Calculations on ZrNb3C4 (I4/mmm) with AM05 yield an atomic volume of 11.3 Å³/atom. Calculations on WAlO4 (Cmmm) with DFT (PBEsol) yield an atomic volume of 9.9 Å³/atom. When WAlO4 (C2/m) is measured, the volume is 9.78 Å³/atom (diffraction). Calculations on Sn15GeH64 (P1) with rev-vdW-DF2 yield an atomic volume of 15.8 Å³/atom. With DFT (LDA), we obtain for InAlS3 (C2/m) an atomic volume of 21.9 Å³/atom. With DFT (r2SCAN), we obtain for Zn3SnSb4 (I-42m) an atomic volume of 29.4 Å³/atom. Calculations on SrMn2Ge (Cmcm) with DFT (r2SCAN) yield an atomic volume of 23.0 Å³/atom. Calculations on Pd4Pt5Ga4 (I4/m) with DFT (r2SCAN) yield an atomic volume of 14.8 Å³/atom. With DFT (r2SCAN), we obtain for MgIr2Ga (P4/mmm) an atomic volume of 14.2 Å³/atom. With DFT (r2SCAN), we obtain for SrAg3Zn (P63/mmc) an atomic volume of 22.0 Å³/atom. Calculations on Ba6MgNi2W3O18 (I4/mmm) with DFT (r2SCAN) yield an atomic volume of 13.2 Å³/atom. With DFT (PBEsol), we obtain for Hg2Tl4ClF3 (C222) an atomic volume of 26.0 Å³/atom. With DFT (r2SCAN), we obtain for BiSc6O12 (R-3) an atomic volume of 11.8 Å³/atom. With DFT (PBEsol), we obtain for CaCrMoO6 (Cm) an atomic volume of 14.8 Å³/atom. Calculations on Tl5AgS8 (P-4) with r2SCAN+rVV10 yield an atomic volume of 26.0 Å³/atom. Calculations on LuScSi (I4/mmm) with rMS-RPBEl yield an atomic volume of 22.0 Å³/atom. Calculations on Rb2HfGe3O9 (P63/m) with DFT (r2SCAN) yield an atomic volume of 15.9 Å³/atom. Calculations on CdGePSb (I212121) with DFT (r2SCAN) yield an atomic volume of 26.7 Å³/atom. Calculations on Ca3Pt2Ga2 (Pbcm) with DFT (r2SCAN) yield an atomic volume of 22.3 Å³/atom. With rMS-RPBEl, we obtain for AgCuAl2O4 (P-6m2) (+1% biaxial strain in the (0001) plane) an atomic volume of 10.9 Å³/atom. With BEEF-vdW, we obtain for GeSO (Cm) an atomic volume of 17.1 Å³/atom. With DFT (PBEsol), we obtain for orthorhombic perovskite CaVO3 (under an applied pressure of 4 GPa) (remark: doubtful) an atomic volume of 10.3 Å³/atom. Calculations on In36IrTe18Se17 (P3m1) with r2SCAN+rVV10 yield an atomic volume of 31.5 Å³/atom. With HSEsol, we obtain for NbRu4Zn2Ge (P4/mmm) an atomic volume of 13.5 Å³/atom. With DFT (r2SCAN), we obtain for BeZnS2 (Pmn21) an atomic volume of 16.8 Å³/atom.